| crystal | symmetry | system | theory | result | expt. |
|---|---|---|---|---|---|
| tetragonal PdLi₂H₄ | No. 139 | - | SevenNet-l3i5 (machine-learned potential) | lowest ω_opt(Γ) (< 0 if imaginary) -189.9 cm^-1 | - |
| monoclinic Sn₃S₂Se₄ | No. 8 | +1.5% biaxial strain in the (001) plane, other dimensions held | rVV10 | lowest ω_opt(Γ) (< 0 if imaginary) 46.52 cm^-1 | - |
| trigonal Al₂GaBAs₄ | No. 156 | - | DFT-PBEsol | lowest ω_opt(Γ) (< 0 if imaginary) 52.19 cm^-1 | - |
| orthorhombic Al₆Rh₅Pt | No. 65 | - | PET-OMat-S (machine-learned potential) | lowest ω_opt(Γ) (< 0 if imaginary) 100.7 cm^-1 | - |
| cubic Li₃Sb | No. 223 | - | DFT-PBEsol | lowest ω_opt(Γ) (< 0 if imaginary) 88.30 cm^-1; orientation-averaged phonon thermal conductivity at 300 K 5.058 W m-1 K-1; directionally averaged lattice thermal conductivity at 300 K without isotope scattering 5.368 W m-1 K-1 | Li3Sb (Fm-3m): thermal conductivity 2 W/(m K) (polycrystal, 98% dense, 300 K, less the electrons' part, laser flash with Dulong-Petit heat capacity) |
| orthorhombic Al₂Co₃Ge₂ | No. 71 | +1% biaxial strain in the (100) plane | DFT-PBEsol | lowest ω_opt(Γ) (< 0 if imaginary) 103.1 cm^-1 | - |
| tetragonal NbTiGe | No. 139 | - | PET-OMat-S (machine-learned potential) | lowest ω_opt(Γ) (< 0 if imaginary) 99.49 cm^-1 | - |
| rhombohedral Au₂Pt₃ | No. 166 | +1.5% shear strain between [11-20] and [0001] | MACE-MPA-0 (machine-learned potential) | lowest ω_opt(Γ) (< 0 if imaginary) 31.28 cm^-1 | - |
| Mg4ZrAg | P4/mmm | - | DFT-r2SCAN | lowest ω_opt(Γ) (< 0 if imaginary) 74.64 cm^-1 | - |
| δ-AuSn | P63/mmc | -1% uniaxial strain along [0001] | GAM | lowest ω_opt(Γ) (< 0 if imaginary) 48.89 cm^-1 | - |
| In4Cu4BiSb3 | P-43m | - | DFT-r2SCAN | lowest ω_opt(Γ) (< 0 if imaginary) 51.55 cm^-1 | - |
| triclinic IBrCl₂ | No. 2 | - | rVV10 | lowest ω_opt(Γ) (< 0 if imaginary) 42.66 cm^-1 | - |
| hexagonal PdLaP | No. 187 | - | DFT-PBEsol | lowest ω_opt(Γ) (< 0 if imaginary) 70.32 cm^-1; phonon-limited basal-plane resistivity at 300 K 48.01 μΩ-cm; c-axis ρ_e-ph at 300 K 69.48 μΩ-cm; λ 0.254; mean free path of electrons at 300 K 7.646 nm | - |
| HfZrTi2As2 | I4mm | - | DFT-r2SCAN | lowest ω_opt(Γ) (< 0 if imaginary) 103.2 cm^-1 | - |
| triclinic ICl₃ | No. 2 | at 4 GPa | r2SCAN+D3(BJ) | lowest ω_opt(Γ) (< 0 if imaginary) 63.59 cm^-1 | - |
| Ti3AlO | Cmcm | - | SevenNet-l3i5 (machine-learned potential) | lowest ω_opt(Γ) (< 0 if imaginary) 105.1 cm^-1 | - |
| tetragonal Ga₂ScYN₄ | No. 119 | - | PET-MAD-S 1.6 (machine-learned potential) | lowest ω_opt(Γ) (< 0 if imaginary) -221.2 cm^-1 | - |
| tetragonal Al₃Mn₅ | No. 140 | - | DFT-PBEsol | lowest ω_opt(Γ) (< 0 if imaginary) -84.81 cm^-1 | - |
| inverse Heusler CoFe₂Ge | - | - | PET-OMat-S (machine-learned potential) | lowest ω_opt(Γ) (< 0 if imaginary) 212.7 cm^-1 | - |
| orthorhombic BiCa₂Sb₂ | No. 71 | +2.4% biaxial strain in the (100) plane | DFT-r2SCAN | lowest ω_opt(Γ) (< 0 if imaginary) 59.54 cm^-1 | - |
| monoclinic AlGaIn₂As₃P | No. 8 | +2% biaxial strain in the (001) plane | MACE-MPA-0+D3(BJ) (machine-learned potential) | lowest ω_opt(Γ) (< 0 if imaginary) 54.69 cm^-1 | - |
| tetragonal Cu₂SrO₂ | No. 141 | - | DFT-r2SCAN | lowest ω_opt(Γ) (< 0 if imaginary) 56.80 cm^-1; average ε_∞ 5.559; polarization-averaged long-wavelength refractive index 2.358; birefringence Δn (n_e − n_o) -0.070 | - |
| L12 NiAu3 | Pm-3m | - | HSE12s | lowest ω_opt(Γ) (< 0 if imaginary) 89.56 cm^-1 | - |
| cubic Ni₃ZrB | No. 221 | - | DFT-HSE06 | lowest ω_opt(Γ) (< 0 if imaginary) -74.23 cm^-1 | - |